First-principles data

- Th (Fm-3m): DFT (r2SCAN) mean atomic volume 32.0 Å³/atom; vs experimental value: volume = 32.86 Å³/atom (diffraction)
- LaGaSe2 (C2): r2SCAN+rVV10 absolute value of the nuclear quadrupole coupling constant of gallium 31.6 MHz, highest nuclear quadrupole resonance frequency of gallium 16.3 MHz
- ordered Ba1.5Ca0.5Si (Ibam), K incorporated on the Ba sublattice (K_{Ba}), site 4a at 0 0 0.25: hybrid DFT (HSE06) (−/0) defect level above the top of the valence band 0.00 eV, (−/0) defect level below the bottom of the conduction band 0.34 eV
- Mg5 Tl2 (Ibam): DFT (r2SCAN) bare Drude plasma energy 5.15 eV, lowest principal unscreened plasma frequency 4.89 eV, energy of the lowest plasmon mode 10.99 eV, localized surface plasmon resonance quality factor −ε1/ε2 at 633 nm 0.89, solar absorptance of an opaque sample 26 %, light transmittance τv of a 10 nm layer 13 %
- Mn2FeSbO6 (P21/c): r2SCAN+U shifted to the HSE06 gap long-wavelength index of refraction 2.13, ion-clamped dielectric constant 4.53, refractive index n (λ = 589 nm) 2.23, double refraction at long wavelengths 0.040, refractive-index anisotropy at 589 nm 0.064, Abbe number 11
- Pm-3m ZrRh3(100) on I-42d AgInTe2(001): r2SCAN+rVV10 with HSE06 band edges (remark: this method failed a lab check: a barrier's change between two metals on one substrate) n-type Schottky barrier height 0.46 eV, p-type Schottky barrier height 0.33 eV
- Ba2WO5 (Pnma), Te substituting for W, 1 in 4: r2SCAN+D3(BJ) calculated largest Eg near the Fermi energy 3.274 eV, calculated E_gap (HOMO-LUMO) 3.274 eV; vs experimental value: undoped Ba2WO5 (Pnma): band gap = 3.9 eV (powder, UV-vis diffuse reflectance)
- Al3 Ni5 (Cmmm), neutral Al vacancy (V_{Al}), site 2b at 0.5 0 0, Al-rich: DFT (r2SCAN) E_form 2.54 eV
- Al2 S5 Se1 Zn3 (R3): DFT (r2SCAN) lowest Γ-point phonon frequency excluding acoustic modes (imaginary reported as negative) 79.18 1/cm, average high-frequency dielectric constant 5.070, orientationally averaged refractive index in the long-wavelength limit 2.252, birefringence Δn (ne − no) 0.011
- As1 Ba1 Ga1 (Cm): hybrid DFT (HSE06) calculated band gap 0.56 eV
- Ir5 Sc1 Ti4 (110) surface (P4/mmm), 8.3 Å film: DFT (PBEsol) (remark: doubtful) DOS near EF (about ±0.2 eV) 0.752 states/eV per atom
- Ca1 Pd6 Sb1 (P4/mmm): DFT (r2SCAN) L* value 81, CIE a* 0.00, CIELAB b* 3, chroma in the CIE L*a*b* colour space 3